{"formula": "rock-salt HfN", "sg": "Fm-3m", "experiment": "Sommerfeld coefficient = 2.72 mJ/(mol K²) (B1, low-temperature specific heat)", "xc": "PBEsol with the coupling to phonons", "γ [mJ/(mol K²)]": 2.43}
{"formula": "technetium", "sg": "P3̄m1", "experiment": "Tc (P63/mmc): Sommerfeld coefficient = 4.84 mJ/(mol K²)", "xc": "PBEsol with the coupling to phonons", "γ [mJ/(mol K²)]": 5.29}
{"formula": "hafnium indium carbide MAX phase", "sg": "P6₃/mmc", "experiment": "Sommerfeld coefficient = 3.4 mJ/(mol K²) (211 MAX phase, low-temperature heat capacity)", "xc": "PBEsol with the coupling to phonons", "γ [mJ/(mol K²)]": 2.66}
{"formula": "L12 YPd₃", "sg": "Pm3̄m", "experiment": "Sommerfeld coefficient = 3.5 mJ/(mol K²)", "xc": "PBEsol with the coupling to phonons", "γ [mJ/(mol K²)]": 6.98}
{"formula": "BaPtSb", "sg": "P6₃/mmc", "experiment": "BaPtSb (P-6m2): Sommerfeld coefficient = 6.87 mJ/(mol K²) (by heat capacity, on single crystals)", "xc": "PBEsol with the coupling to phonons", "γ [mJ/(mol K²)]": 13.85}